DFT results

## CuAuBa2As2 (space group P-6m2), under 4 GPa
DFT-PBEsol results
density of states within about 0.2 eV of the Fermi level: 0.128 states/eV per atom

## BaMnRuP2 (space group I-4m2), (100) surface, 5.8 Å film
DFT (r2SCAN) results
density of states within about 0.2 eV of the Fermi level: 0.598 states/eV per atom
spin polarisation near the Fermi level: -25.10 %
largest spin moment on one atom: 3.443 μB

## Co2PtNi3 (space group P3m1), -2.4% biaxial strain in the (0001) plane
TASK results
density of states within about 0.2 eV of the Fermi level: 0.999 states/eV per atom
spin polarisation near the Fermi level: -75.14 %
largest spin moment on one atom: 1.998 μB

## Si3C (space group Imm2), -4.5% (001) biaxial strain
DFT (LDA) results
density of states within about 0.2 eV of the Fermi level: 0.252 states/eV per atom
energy relative to the unstrained cell: 38.21 meV/atom
mean in-plane stress, positive in tension: -8.894 GPa

## SnCd4O5 (space group R3m), under 8 GPa
DFT (r2SCAN) results
density of states within about 0.2 eV of the Fermi level: 0.098 states/eV per atom

## GaAg3 (space group Pm-3m)
hybrid DFT (HSE06) results
density of states within about 0.2 eV of the Fermi level: 0.263 states/eV per atom
mean Fermi velocity: 12.92 10⁵ m/s

## Sn4AuAgLa4 (space group Cm)
DFT-PBEsol results
density of states within about 0.2 eV of the Fermi level: 0.828 states/eV per atom

## Mg2Zr2CoPdIn2 (space group P-4m2)
DFT (LDA) results
density of states within about 0.2 eV of the Fermi level: 0.418 states/eV per atom

## PbAl2Fe3 (space group P-6m2)
DFT-PBEsol results
density of states within about 0.2 eV of the Fermi level: 0.423 states/eV per atom
spin polarisation near the Fermi level: -25.30 %
shear modulus (Hill average): 68.01 GPa
Young's modulus (Hill average): 173.2 GPa
elastic constant C11: 233.2 GPa
elastic constant C12: 106.7 GPa

## Ga2NbV2 (space group P4/mbm), uniaxial strain ε = -2.4% along [110]
HSE12+SOC results
density of states within about 0.2 eV of the Fermi level: 0.328 states/eV per atom

## (110) VHf2C3 surface (space group I4/mmm), d_slab = 4.5 Å
DFT (r2SCAN) results
density of states within about 0.2 eV of the Fermi level: 0.349 states/eV per atom

## AlAg7 (space group Fm-3m)
vdW-DF3-opt1 results
density of states within about 0.2 eV of the Fermi level: 0.227 states/eV per atom

## Au2Ni4MnMgN2 (space group I4/mmm)
r2SCAN+rVV10 results
remark: not the ground state
density of states within about 0.2 eV of the Fermi level: 0.470 states/eV per atom
spin polarisation near the Fermi level: -3.95 %
largest spin moment on one atom: 3.202 μB

## Al4Co2RhRu (space group I4/mmm), -0.75% (001) biaxial strain
SCAN+rVV10 results
density of states within about 0.2 eV of the Fermi level: 0.236 states/eV per atom

## CoRhBaSb2 (space group I-4m2)
DFT (r2SCAN) results
density of states within about 0.2 eV of the Fermi level: 0.543 states/eV per atom
spin polarisation near the Fermi level: 1.68 %
largest spin moment on one atom: 1.637 μB

## alpha-Ta2C (space group P-3m1), +1.6% (11-20) biaxial strain
SCAN+rVV10 results
density of states within about 0.2 eV of the Fermi level: 0.227 states/eV per atom
energy relative to the unstrained cell: 11.66 meV/atom
mean in-plane stress, positive in tension: 8.420 GPa

## Fe2Hf (space group Fd-3m)
r2SCAN+SOC results
density of states within about 0.2 eV of the Fermi level: 0.488 states/eV per atom
largest spin moment on one atom: 2.229 μB
largest orbital moment on one atom, in size: 0.042 μB

## AlFeGe (space group P4/nmm)
r2SCAN+SOC results
density of states within about 0.2 eV of the Fermi level: 0.518 states/eV per atom

## Pt2Si3 (space group P63/mmc), under 4 GPa
DFT (LDA) results
density of states within about 0.2 eV of the Fermi level: 0.277 states/eV per atom

## Al5CoPt4 (space group P4/mmm), lattice fixed to that of Rh4CoAl5
hybrid DFT (HSE06) results
density of states within about 0.2 eV of the Fermi level: 0.253 states/eV per atom
spin polarisation near the Fermi level: 2.42 %
largest spin moment on one atom: 1.338 μB

## GaNiHf (space group P-62m), +1.5% (0001) biaxial strain
MVS results
density of states within about 0.2 eV of the Fermi level: 0.275 states/eV per atom

## Ga4N3As (space group P3m1)
DFT-PBEsol results
density of states within about 0.2 eV of the Fermi level: 0.154 states/eV per atom

## CuTiMg2 (space group I4/mmm), lattice fixed to that of Mg2ZrCu
DFT (LDA) results
density of states within about 0.2 eV of the Fermi level: 0.669 states/eV per atom

## HfNi (space group Pm-3m), lattice fixed to that of NiTi
mBEEF results
density of states within about 0.2 eV of the Fermi level: 0.737 states/eV per atom
mean Fermi velocity: 5.833 10⁵ m/s
largest spin moment on one atom: 0.000 μB

## Sn4AuPt3Ba2 (space group P-4m2)
DFT (r2SCAN) results
density of states within about 0.2 eV of the Fermi level: 0.461 states/eV per atom

## Mg5Sn3 (space group P4/mmm), on the lattice of Cd5Sn3
DFT-PBEsol results
density of states within about 0.2 eV of the Fermi level: 0.446 states/eV per atom

## Sc4P3S (space group Cmmm)
DFT (r2SCAN) results
density of states within about 0.2 eV of the Fermi level: 0.212 states/eV per atom

## ZnAgAu2 (space group Pm)
DFT (r2SCAN) results
density of states within about 0.2 eV of the Fermi level: 0.269 states/eV per atom
Drude plasma energy (mean over directions): 7.750 eV
resistivity times mean free path, ρλ (mean over directions): 10.26 10⁻¹⁶ Ω m²

## Ru3W5 (space group Pm), lattice fixed to that of W5Mo3
PBEsol+SOC results
density of states within about 0.2 eV of the Fermi level: 0.919 states/eV per atom

## NiBiO3 (space group R3m)
rSCAN results
density of states within about 0.2 eV of the Fermi level: 0.127 states/eV per atom
spin polarisation near the Fermi level: 98.26 %
largest spin moment on one atom: 1.021 μB
observed: NiBiO3 (P-1): ordered moment = 1.76 μB (for Ni, 5 K, neutron powder diffraction)

## InSn4AuSb4 (space group P2), under 1.5 GPa
MGGAC results
density of states within about 0.2 eV of the Fermi level: 0.453 states/eV per atom

## HfCo3 (space group Pm-3m)
hybrid DFT (HSE06) results
remark: doubtful: the run may have ended in a false, metastable or unconverged electronic or spin state
density of states within about 0.2 eV of the Fermi level: 0.445 states/eV per atom
spin polarisation near the Fermi level: 20.03 %
elastic constant C11: -207.9 GPa
elastic constant C12: 119.9 GPa
elastic constant C44: -157.0 GPa
largest spin moment on one atom: 1.386 μB